DFT results

According to DFT (r2SCAN), a (110) slab of ScFe₄Al₈ in I4/mmm (terminated by 2 Fe over 2 Al and, on the other side, terminated by 2 Al over 2 Al and ScFe₂) has an averaged surface energy E_surf of 2.05 J m-2 and an average of the principal surface stresses (mean of both faces, tension positive) of 1.0 N/m.
According to the Boltzmann equation for a metal (on r²SCAN's electron-phonon coupling, with PBEsol's spin-orbit correction), IrSi₂ in Fm3̄m has a r2SCAN electron mean free path at room temperature, including any spin-orbit correction of 6.5 nm, a phonon-limited electrical resistivity at room temperature of 18.08 micro-ohm cm, a r2SCAN resistivity of a square wire of width 8 nm at room temperature, including any spin-orbit correction of 28.9 micro-ohm cm, an electron Drude lifetime τD at room temperature from r2SCAN, with spin–orbit correction if any of 6.9 fs, a maximum-to-minimum directional resistivity ratio from r2SCAN with any spin-orbit coupling correction of 1.00 and a ρph(300 K) along the best-conducting direction (r2SCAN, SOC-corrected where applicable) of 18.08 micro-ohm cm.
According to DFT (r2SCAN), Y₃Ga₃Ge₂ in Cmcm has a number of electrons in occupied 4s states per Ge atom of 1.2, a barycentre of the filled part of the Ge 4s band referenced to the Fermi energy of -9.45 eV, a number of electrons in occupied 4p states per Ge atom of 3.0 and a barycentre of the filled part of the Ge 4p band referenced to the Fermi energy of -3.44 eV.
According to r²SCAN+rVV10, a Pb_Tl center in Tl₂Pt₂O₇ pyrochlore (1 of 8 replaced) has a calculated maximum gap around the Fermi energy of 0.763 eV and a calculated HOMO-LUMO energy gap ΔEHL of 0.000 eV.
At the the study of a defect (r²SCAN+rVV10, against HSE06's band edges, with one trapped carrier's self-interaction removed) level, a P_Se center in ordered MgTe₀.₂₅Se₀.₅S₀.₂₅ in P4̄m2 shows a defect formation energy at mid-gap under the most favorable growth conditions of 0.82 eV.
According to PET-OMat-S (machine-learned potential), La₉Fe₂Sn₃ in P3̄m1 (remark: without LO-TO splitting) has a maximum zone-center phonon frequency (no LO-TO splitting) of 164 cm⁻¹.
According to r²SCAN+D3(BJ), TiVS4 in P2/m (on the lattice of HfVS4) has a lowest ω_opt(Γ) (< 0 if imaginary) of -57.60 cm⁻¹.
Experimentally, unstrained SnO2 (P42/mnm) has a band gap of 3.6 eV (300 K, optical). At the HISS level, cassiterite (tin(IV) oxide) (under uniaxial strain of -0.8% in the [110] direction) shows a calculated band-gap energy of 4.44 eV.
At the DFT (r2SCAN) level, Fe₃Sn₂Ge in P6/mmm shows a D(EF) of 0.45 per eV per atom.
According to PET-MAD-S 1.6 (machine-learned potential), BaAuIn in P6̄m2 has a lowest ω_opt(Γ) (< 0 if imaginary) of 63.57 cm⁻¹.
At the DFT (r2SCAN) level, Zn2SnGeP4 in I-4 shows a C11 of 122 GPa, a C12 of 55.4 GPa, a C13 of 56.9 GPa, a C33 of 124 GPa, a C44 of 63.0 GPa and a C66 of 62.0 GPa.
According to r²SCAN+rVV10 and r²SCAN, SrCaAuSb in F-43m (remark: signs depend on the cell's orientation) has a piezoelectric charge coefficient d14 of -2.4 pC/N.
In the lab, UMn2 (Fd-3m) shows a density of 12.57 g/cm³ (C15). At the DFT (r2SCAN) level, cubic Laves phase UMn₂ shows a modulus of rigidity of 66.1 GPa, a tensile modulus of 150 GPa, a Poisson's coefficient ν of 0.13, a density of 11.8 g/cm^3, a bulk modulus B of 68.1 GPa and a universal elastic anisotropy index of 0.01.
According to DFT (r2SCAN), NaIr(SO₄)₂ in C2/m has a valence-band separation Ev1 − Ev2 of 0.22 eV.
According to DFT (r2SCAN), a (001) slab of Fe₃Ir in P4/mmm (terminated by half a plane of Fe over FeIr) has an isotropic part of the surface stress tensor (positive for tension) of 2.5 N/m.
At the HSE12 level, a (010) slab of Fr₂Na₃Br₅ in C2/m (9.3 Å thick film) shows a calculated band-gap energy of 5.13 eV.
At the r²SCAN+rVV10 level, C₃₀H₂₈N₆NiO₄S₂ in P1̄ shows a minimum H–O interatomic distance of 0.97 Å, a minimum N–H interatomic distance of 1.01 Å, a minimum H–C interatomic distance of 1.08 Å, a minimum N–C interatomic distance of 1.30 Å, a minimum C–O interatomic distance of 1.36 Å and a shortest C–C bond length of 1.38 Å.
According to r²SCAN+rVV10 with HSE06 band edges, a V_C center in C₁₅H₁₃ClN₂O₂S in P1̄ (Wyckoff 2i, x = 0.24, y = 0.99, z = 0.43, at equilibrium with the decomposition phases) (remark: further charges may be stable) has a formation energy ΔEf with the Fermi level at the center of the bandgap of 0.18 eV.
At the DFT-PBEsol level, a (110) slab of Heusler ScAu₂Al (6.9 Å thick film) (remark: doubtful) shows an electronic DOS in a window of about ±0.2 eV centered on the Fermi energy of 0.535 states/eV per atom.
According to DFT (r2SCAN), a (101) slab of TaPt in P4/mmm has a surface energy of 2.35 J m-2.
At the r²SCAN+rVV10 level, SrPbBr₄ in P4/mmm shows a conduction-band effective mass of 0.37 m0.
At the DFT (r2SCAN) level, VPd₃Au₂ in Cmmm (keeping the TiPd₃Au₂ lattice) shows a lowest ω_opt(Γ) (< 0 if imaginary) of 82.33 cm⁻¹.
According to DFT (r2SCAN), a (213̄0) slab of Nb₇Ru₆B₈ in P6/m (terminated by Nb (out of Nb₃B₂) over Ru, half a plane of Nb₄B₄, B, Ru, Ru, Nb₂B₂ (out of Nb₃B₂) and Ru) has a surface energy of 3.45 J m-2.
At the DFT (r2SCAN) level, a V_O⁰ center in tellurium pentoxide (Te₂O₅) in P2₁ (Wyckoff position 2a at (0.33, 0.21, 0.22), O-rich limit) shows a formation energy before relaxation of 2.20 eV and a change in total magnetization of 0.0 μ_B.
According to r²SCAN+rVV10, Hf₂GaTe in Cmcm has a mean ε2 over 800–2500 nm (interband only, no Drude term) of 19.
According to r²SCAN+rVV10 with HSE06 band edges, Cl vacancy in ICl3 in P21/c (site 4e at 0.29 0.08 0.32) has a (+1/0) thermodynamic transition level above the valence band edge of 0.81 eV, a (+1/0) thermodynamic transition level below the conduction band edge of 2.08 eV, a (0/−1) thermodynamic transition level above the valence band edge of 1.57 eV and a (0/−1) thermodynamic transition level below the conduction band edge of 1.32 eV.
According to DFT (r2SCAN), Sc₂Zn₁₆Si in R3m has an average QTAIM charge of Sc of 1.52 e, an average QTAIM charge of Zn of -0.15 e and an average QTAIM charge of Si of -0.59 e.
According to DFT-PBEsol, In₃Au₂Sb₃P₂ in C2/m has a formation energy from the elements of 0.00 eV atom⁻¹.
At the DFT (r2SCAN) level, Sr₃Pd₄Sn₄ in Immm shows a formation energy from the elements of -0.75 eV atom⁻¹.
According to DFT (r2SCAN), Th3PuO8 in R-3m has a mn* parallel to the (001) plane of 6.2 m0.
According to DFT (r2SCAN), Zr4MnFe3 in P4/mmm has a D(EF) of 0.97 per eV per atom.
At the DFT (r2SCAN) level, a (0001) slab of Ti₅TaOs₄ in R3̄m shows a surface energy of 2.69 J m-2.